DFT results

## Ag2HgGeTeS3 (Cm)
r2SCAN+rVV10 results
remark: may be too low, without LO-TO splitting
high-frequency edge of the phonon DOS: 384 cm-1

## Sr2Mn(BO3)2 (C2/m)
r2SCAN+U results
high-frequency edge of the phonon DOS: 1370 cm-1
maximum ωLO(Γ): 1370 cm-1
average phonon frequency ⟨ω⟩: 455 cm-1
ΘD from the first moment of the phonon DOS: 872 K
width of the largest phonon bandgap: 241 cm-1
phonon zero-point energy EZP: 84.6 meV atom⁻¹

## CrSBr (Pmmn)
r2SCAN+rVV10 results
high-frequency edge of the phonon DOS: 369 cm-1
average phonon frequency ⟨ω⟩: 212 cm-1
ΘD from the first moment of the phonon DOS: 407 K
width of the largest phonon bandgap: 28 cm-1
phonon zero-point energy EZP: 39.5 meV atom⁻¹
specific heat cv at 298 K: 0.412 J/(g K)
experimental value: Debye temperature = 245 K (single crystal, calorimetric, T^3 term of specific heat)

## Al5P3S3 (Pmm2)
r2SCAN meta-GGA results
high-frequency edge of the phonon DOS: 555 cm-1
maximum ωLO(Γ): 555 cm-1
average phonon frequency ⟨ω⟩: 297 cm-1
ΘD from the first moment of the phonon DOS: 571 K
width of the largest phonon bandgap: 0 cm-1
phonon zero-point energy EZP: 55.3 meV atom⁻¹

## BiCoO(PO4) (P21/c)
r2SCAN+U results
high-frequency edge of the phonon DOS: 1112 cm-1
average phonon frequency ⟨ω⟩: 413 cm-1
ΘD from the first moment of the phonon DOS: 793 K
width of the largest phonon bandgap: 338 cm-1
phonon zero-point energy EZP: 76.9 meV atom⁻¹
specific heat cv at 298 K: 0.377 J/(g K)

## ZnBeSe2 (I-42d)
r2SCAN meta-GGA results
high-frequency edge of the phonon DOS: 519 cm-1
maximum ωLO(Γ): 519 cm-1
average phonon frequency ⟨ω⟩: 235 cm-1
ΘD from the first moment of the phonon DOS: 451 K
width of the largest phonon bandgap: 192 cm-1
phonon zero-point energy EZP: 43.8 meV atom⁻¹

## Y2BiO2 (I4/mmm)
r2SCAN meta-GGA results
remark: may be too low, without LO-TO splitting
high-frequency edge of the phonon DOS: 607 cm-1

## YScS3 (Pnma)
r2SCAN meta-GGA results
high-frequency edge of the phonon DOS: 408 cm-1
maximum ωLO(Γ): 408 cm-1
average phonon frequency ⟨ω⟩: 210 cm-1
ΘD from the first moment of the phonon DOS: 402 K
width of the largest phonon bandgap: 0 cm-1
phonon zero-point energy EZP: 39.0 meV atom⁻¹

## ZnGeF6 (R-3)
r2SCAN meta-GGA results
high-frequency edge of the phonon DOS: 695 cm-1
maximum ωLO(Γ): 690 cm-1
average phonon frequency ⟨ω⟩: 315 cm-1
ΘD from the first moment of the phonon DOS: 604 K
width of the largest phonon bandgap: 54 cm-1
phonon zero-point energy EZP: 58.5 meV atom⁻¹

## Rb (Im-3m)
r2SCAN meta-GGA results
remark: At 298 K the displacement of Rb is too large for harmonic theory to hold
high-frequency edge of the phonon DOS: 48 cm-1
average phonon frequency ⟨ω⟩: 31 cm-1
ΘD from the first moment of the phonon DOS: 59 K
width of the largest phonon bandgap: 0 cm-1
phonon zero-point energy EZP: 5.8 meV atom⁻¹
specific heat cv at 298 K: 0.291 J/(g K)
experimental value: Debye temperature = 55.5 K (bcc)

## V3As2O9 (P4bm)
r2SCAN+U+rVV10 results
high-frequency edge of the phonon DOS: 1038 cm-1
maximum ωLO(Γ): 1002 cm-1
average phonon frequency ⟨ω⟩: 401 cm-1
ΘD from the first moment of the phonon DOS: 770 K
width of the largest phonon bandgap: 92 cm-1
phonon zero-point energy EZP: 74.6 meV atom⁻¹

## AgRuF6 (R-3)
r2SCAN meta-GGA results
high-frequency edge of the phonon DOS: 677 cm-1
maximum ωLO(Γ): 667 cm-1
average phonon frequency ⟨ω⟩: 273 cm-1
ΘD from the first moment of the phonon DOS: 524 K
width of the largest phonon bandgap: 250 cm-1
phonon zero-point energy EZP: 50.8 meV atom⁻¹

## Sr5Bi2Te2S6 (P-3m1)
r2SCAN+rVV10 results
high-frequency edge of the phonon DOS: 290 cm-1
maximum ωLO(Γ): 290 cm-1
average phonon frequency ⟨ω⟩: 142 cm-1
ΘD from the first moment of the phonon DOS: 272 K
width of the largest phonon bandgap: 0 cm-1
phonon zero-point energy EZP: 26.4 meV atom⁻¹

## SrAg2P4O12 (P4/nbm)
r2SCAN meta-GGA results
high-frequency edge of the phonon DOS: 1334 cm-1
maximum ωLO(Γ): 1332 cm-1
average phonon frequency ⟨ω⟩: 473 cm-1
ΘD from the first moment of the phonon DOS: 908 K
width of the largest phonon bandgap: 82 cm-1
phonon zero-point energy EZP: 88.0 meV atom⁻¹

## BaCuTiS3 (Cmcm)
r2SCAN meta-GGA results
high-frequency edge of the phonon DOS: 328 cm-1
maximum ωLO(Γ): 324 cm-1
average phonon frequency ⟨ω⟩: 187 cm-1
ΘD from the first moment of the phonon DOS: 358 K
width of the largest phonon bandgap: 0 cm-1
phonon zero-point energy EZP: 34.7 meV atom⁻¹

## BaAl2P2 (P21/c)
r2SCAN meta-GGA results
high-frequency edge of the phonon DOS: 416 cm-1
average phonon frequency ⟨ω⟩: 228 cm-1
ΘD from the first moment of the phonon DOS: 437 K
width of the largest phonon bandgap: 0 cm-1
phonon zero-point energy EZP: 42.4 meV atom⁻¹
specific heat cv at 298 K: 0.437 J/(g K)

## AgCuGa2Te2Se2 (C2)
r2SCAN+rVV10 results
high-frequency edge of the phonon DOS: 243 cm-1
maximum ωLO(Γ): 243 cm-1
average phonon frequency ⟨ω⟩: 135 cm-1
ΘD from the first moment of the phonon DOS: 258 K
width of the largest phonon bandgap: 21 cm-1
phonon zero-point energy EZP: 25.0 meV atom⁻¹

## hexagonal Ge2Sb2Te5
r2SCAN+rVV10 results
remark: may be too low, without LO-TO splitting
high-frequency edge of the phonon DOS: 190 cm-1

## Na3BaSr2Sb3 (Amm2)
r2SCAN+rVV10 results
high-frequency edge of the phonon DOS: 199 cm-1
average phonon frequency ⟨ω⟩: 113 cm-1
ΘD from the first moment of the phonon DOS: 216 K
width of the largest phonon bandgap: 0 cm-1
phonon zero-point energy EZP: 21.0 meV atom⁻¹
specific heat cv at 298 K: 0.292 J/(g K)

## NaBa4Ru3O12 (P63mc)
r2SCAN meta-GGA results
high-frequency edge of the phonon DOS: 781 cm-1
average phonon frequency ⟨ω⟩: 306 cm-1
ΘD from the first moment of the phonon DOS: 588 K
width of the largest phonon bandgap: 30 cm-1
phonon zero-point energy EZP: 57.0 meV atom⁻¹
specific heat cv at 298 K: 0.378 J/(g K)

## ZnGa2Se3S (P1)
r2SCAN meta-GGA results
high-frequency edge of the phonon DOS: 361 cm-1
maximum ωLO(Γ): 361 cm-1
average phonon frequency ⟨ω⟩: 176 cm-1
ΘD from the first moment of the phonon DOS: 337 K
width of the largest phonon bandgap: 38 cm-1
phonon zero-point energy EZP: 32.7 meV atom⁻¹

## olivine-type Mn2SiS4 (Pnma)
r2SCAN meta-GGA results
high-frequency edge of the phonon DOS: 574 cm-1
maximum ωLO(Γ): 574 cm-1
average phonon frequency ⟨ω⟩: 236 cm-1
ΘD from the first moment of the phonon DOS: 453 K
width of the largest phonon bandgap: 76 cm-1
phonon zero-point energy EZP: 43.9 meV atom⁻¹

## Mg2MnTaO6 (P1)
r2SCAN+U results
high-frequency edge of the phonon DOS: 806 cm-1
maximum ωLO(Γ): 795 cm-1
average phonon frequency ⟨ω⟩: 381 cm-1
ΘD from the first moment of the phonon DOS: 730 K
width of the largest phonon bandgap: 54 cm-1
phonon zero-point energy EZP: 70.8 meV atom⁻¹

## Ru (P63/mmc)
r2SCAN meta-GGA results
high-frequency edge of the phonon DOS: 251 cm-1
average phonon frequency ⟨ω⟩: 174 cm-1
ΘD from the first moment of the phonon DOS: 334 K
width of the largest phonon bandgap: 0 cm-1
phonon zero-point energy EZP: 32.4 meV atom⁻¹
specific heat cv at 298 K: 0.232 J/(g K)
experimental value: Ru (hexagonal, P63/mmc): Debye temperature = 600 K